With r2SCAN+rVV10, we obtain for tetragonal LaNiN in P4_2/mmc a total magnetic moment per atom of 0.0 μ_B/atom.
Calculations on Li2SrMgF6 in R-3 with hybrid DFT (HSE06) yield a computed smallest direct band-gap energy Eg,dir of 9.00 eV, a density of 3.10 g/cm^3 and a ΔE vs. competing phases of 39 meV atom⁻¹.
With DFT (PBE), we obtain for tetragonal ordered Mg0.5Zn0.5O in P4/mmm ((001) biaxial strain, ε = +1%) an ε⊥ (normal to the (001) plane) of -0.893 %.
With DFT (PBE), we obtain for rock-salt TaC in Fm-3m (+1.6% biaxial strain in the (001) plane) a V/N of 12 Å3/atom. When unstrained TaC (Fm-3m) is measured, the volume is 11.04 Å³/atom (diffraction).
With r2SCAN+rVV10, we obtain for monoclinic Li3GdF6 in P2_1/m a density of 4.57 g/cm^3, a ΔE vs. competing phases of 77 meV atom⁻¹ and a cohesive energy of 5.08 eV/atom.
With PET-MAD-S 1.6 (machine-learned potential), we obtain for tetragonal CdPbSe2 in P-4m2 a softest optical mode frequency at q = 0 (negative if unstable) of 24.75 cm^-1.
Calculations on rhombohedral CsYTe2 in R-3m with r2SCAN+rVV10 yield a phonon-renormalised electron mass (Fröhlich polaron) of 0.658 m_e, a Fröhlich coupling constant for electrons of 1.64, a large electron polaron binding energy of 33.2 meV, an average LO phonon energy of 20 meV and a total (electronic + ionic) dielectric constant used for polaron modeling of 11.4.
With GW (G0W0@r2SCAN), we obtain for rhombohedral Rb2Th2P3F in R-3m a computed band gap of 1.7 eV.
Calculations on InSe in C2/m with hybrid DFT (HSE06) yield a computed smallest direct band-gap energy Eg,dir of 1.93 eV. Experiment gives InSe (rhombohedral, R3m) a smallest direct gap of 1.35 eV.
Calculations on Li2PtGa in P42/mmc (no spin) with DFT (r2SCAN) yield a formation energy from the elements of -0.7 eV/atom.
Calculations on Ga9As7S2Cl2 in Imm2 (temperature: 300, bands: hse06, carriers: electrons, doping: 19) with perturbation theory (r2SCAN) yield an electronic dielectric constant supplied to AMSET of 7.9.
Calculations on orthorhombic LiFe2AsO6 in Pmn2_1 with r2SCAN+U yield a formation energy from the elements of -1.8 eV/atom.